Simulation summary

At the r2SCAN level, La2CuAu2 in C2/m shows an unscreened Drude ħω_p of 3.33 eV, a lowest bare plasma energy over all polarisations of 2.89 eV, a first (lowest) plasmon energy of 11.52 eV, a LSPR quality factor −ε′/ε″ (λ = 633 nm) of 0.75, a percentage of solar radiation absorbed by an opaque slab of 37 % and a visible light transmittance of a 10 nm film of 41 %.

According to r2SCAN, SnLa₃O in Pm3̄m (+1.6% biaxial strain parallel to (001)) (remark: without LO-TO splitting) has a highest phonon wavenumber at q = 0 (without LO–TO splitting) of 344 cm⁻¹.

At the r2SCAN level, SrB₁₂H₁₂ in P31c shows a formation energy per atom of -0.39 eV per atom.

According to r2SCAN+U+rVV10, SnMn₃Br₈ in R3̄m has an electron band mass of 2.70 m₀.

At the r2SCAN level, Li₅BrO₆ in C2/m shows a hole effective mass along b of 1.8 m₀, a hole effective mass at 9° from [101] of 2.0 m₀ and a hole effective mass at 8° from [101̄] of 6.3 m₀.

At the PBE0 level, TlTaS3 in Pnma (on the r2SCAN structure) shows a calculated band-gap energy of 1.76 eV. Experimentally, it has an optical gap of 0.78 eV (at an unstated temperature).

According to r2SCAN, Be50C19N8 in P-31m has a magnetic moment of 0.00 μB per atom.

According to r2SCAN, Fe₃VTa₂ in P6₃/mmc has a magnetic moment of 0.00 μB per atom.

At the r2SCAN level, Ca2Ni6P3 in P-62m shows a wavelength of the reflectance dip of 550 nm and a reflectance at the dip of 56 %.

At the r2SCAN + SOC level, SrCs₄Cl₆ in R3̄c shows a valence-band spin splitting of 0.00 meV, an α (VB spin splitting) of 0.00 eV Å, a magnitude of the conduction-band spin splitting of 0.00 meV and a linear spin-splitting coefficient of the conduction band of 0.00 eV Å.

At the r2SCAN level, HfTa3Cr8 in P3m1 shows a density of states at the Fermi level with spin-orbit coupling of 0.65 per eV per atom and a cohesive energy Ec including the spin-orbit interaction of 4.63 eV per atom.

According to LDA, ZnAgSr₂ in Amm2 has a formation energy per atom of -0.24 eV per atom.

At the r2SCAN level, a V_Rh× center in RhYB₄ in Pbam (at the Rh-rich extreme) shows an E_f (unrelaxed) of 2.62 eV and a change in total magnetic moment of 0.0 Bohr magnetons.

At the AMSET without the carriers' screening of phonons (r2SCAN's bands fitted to HSE06's, with spin-orbit coupling) level, Mg₆As₃P in Ia3̄ shows an n-type carrier mobility at 900 K computed with AMSET of 30 cm² V⁻¹ s⁻¹, a maximum n-type power factor at 900 K (AMSET) of 14.1 μW/(cm K²), an n-type Seebeck coefficient S (10¹⁹ cm⁻³, 900 K, AMSET) of -352 uV/K, an AMSET electron mobility along the second-best axis at 900 K of 30 cm² V⁻¹ s⁻¹, a polar optical phonon scattering rate of electrons in the pure crystal at 900 K of 167.3 per ps and a ratio of POP to total scattering rate for electrons in the pristine crystal at T = 900 K of 98 %.

According to r2SCAN with HSE06 band edges, a V_In center in SnIn₂O₅ in Cmcm (growth conditions most conducive to defect formation) (remark: further charges may be stable) has a defect formation energy at the valence band maximum (q = +2) of 3.46 eV, a defect formation energy at the valence band maximum (q = +1) of 4.28 eV, a defect formation energy at the valence band maximum (q = 0) of 5.96 eV, a defect formation energy at the valence band maximum (q = -1) of 7.80 eV, a defect formation energy at the valence band maximum (q = -2) of 9.50 eV and a defect formation energy at the valence band maximum (q = -3) of 12.01 eV.

At the HSE06 level, Na2Nb2MoS6 in R32 shows a calculated band-gap energy of 1.50 eV.

At the r2SCAN level, alpha-FeSi₂ (-0.8% biaxial strain parallel to (001)) shows a calculated band-gap energy of 0.00 eV. Measurements on unstrained FeSi2 (beta (orthorhombic), Cmce) find a band gap of 0.81 eV (single crystal, 4 K, optical transmission).

According to r2SCAN+U+rVV10 shifted to the HSE06 gap, IrVI6 in P-31m has a real part of the refractive index at 589 nm with the electric field perpendicular to c of 2.68 and a refractive index at 589 nm for light polarized along c of 2.53.

At the r2SCAN with HSE06 band edges level, a Ru₂Si contact to Ge(111) shows an electron injection barrier of 0.776 eV and a hole injection barrier of -0.123 eV.

At the r2SCAN+U+rVV10 level, CuRuI6 in C2/m shows a magnetic moment of 0.00 μB per atom.

According to r2SCAN+rVV10, CrH₁₆C₈O₂Br₂ in P1̄ has a stiffness coefficient c44 of 17.8 GPa, a stiffness coefficient c55 of 6.0 GPa, a stiffness coefficient c66 of 9.1 GPa, a stiffness coefficient c14 of -0.3 GPa, a stiffness coefficient c15 of 0.2 GPa and a stiffness coefficient c16 of -1.1 GPa.

At the r2SCAN+rVV10 level, CdHgMg₂Se₄ in I4̄2m (at a temperature of 300 K) shows a frequency below which phonons contribute 50% of κL in 100 nm grains of 63 cm⁻¹ and a frequency below which phonons contribute 90% of κL in 100 nm grains of 106 cm⁻¹.

According to r2SCAN, Sn₂BeMgP₄ in I4̄ has a lowest Γ-point phonon frequency excluding acoustic modes (imaginary reported as negative) of 95.89 cm⁻¹, a mean electronic dielectric constant ε∞ of 9.198 and a long-wavelength index of refraction (isotropic average) of 3.033.

At the r2SCAN+U+rVV10 level, Mn4SiO4(TeO3)Br2 in P21/m shows a m*e (∥ layers) of 9.4 m₀, an electron effective mass for density of states calculations of 9.3 m₀, a Nc at 300 K of 7.2e+20 per cm³, a spacing of the two lowest conduction bands in the spin channel of the CBM of 0.00 eV, a hole effective mass mp* of 9.5 m₀ and an in-plane hole mass of 7.0 m₀.